First-principles data

layered perovskite cesium antimony bromide was studied in r²SCAN, where its cell volume per atom equals 38.6 Å³ per atom. Experimentally, it has a volume of 37.80 Å³/atom (diffraction). galena (lead(II) sulfide) (space group Fm-3m, cubic) was studied in GGA-PBE, where its cell volume per atom equals 27.0 Å³ per atom. Experiment gives PbS (Fm-3m) a volume of 25.86 Å³/atom (120 K, diffraction). Within r²SCAN, AlRuTiW (space group F-43m, cubic) is found to have a cell volume per atom of 14.7 Å³ per atom. YAg2 (space group I4/mmm) was studied in r²SCAN+rVV10, where its cell volume per atom equals 20.9 Å³ per atom. Within PET-OMat-S (machine-learned potential), zinc-blende aluminum arsenide (uniaxially strained by +1% along [111]) is found to have a cell volume per atom of 23.7 Å³ per atom. In the lab, unstrained AlAs (F-43m) shows a volume of 22.67 Å³/atom (diffraction). Within GGA-PBEsol, Se3TeZn4 (space group P-43m, cubic) is found to have a cell volume per atom of 23.8 Å³ per atom. SnGeF4 (space group P21) was studied in optB86b-vdW, where its cell volume per atom equals 16.4 Å³ per atom. Within GGA-PBE, indium antimonate (space group P2_1/c, monoclinic) is found to have a cell volume per atom of 12.7 Å³ per atom. bismuth selenobromide (space group Pnma, orthorhombic) was studied in r²SCAN+rVV10, where its cell volume per atom equals 29.8 Å³ per atom. Within r²SCAN+U, CoFeO7Sr3 (space group I4mm, tetragonal) is found to have a cell volume per atom of 12.4 Å³ per atom. Within r²SCAN, TeOF2 (space group P21) is found to have a cell volume per atom of 15.3 Å³ per atom. In experiments on it, the volume is 15.07 Å³/atom (diffraction). Al2NbO6Rb (space group P-31m, trigonal) was studied in r²SCAN+rVV10, where its cell volume per atom equals 15.1 Å³ per atom. Be9O10Sr (space group P3, trigonal) was studied in r²SCAN, where its cell volume per atom equals 8.9 Å³ per atom. LiPdCuSi (space group F-43m) was studied in r²SCAN, where its cell volume per atom equals 12.3 Å³ per atom. Ag2Ga3 (space group P-3m1) was studied in GGA-PBEsol, where its cell volume per atom equals 18.3 Å³ per atom. Within LDA, ε-zirconium dihydride (space group I4/mmm, tetragonal) is found to have a cell volume per atom of 8.8 Å³ per atom. As measured, it has a volume of 9.09 Å³/atom (diffraction).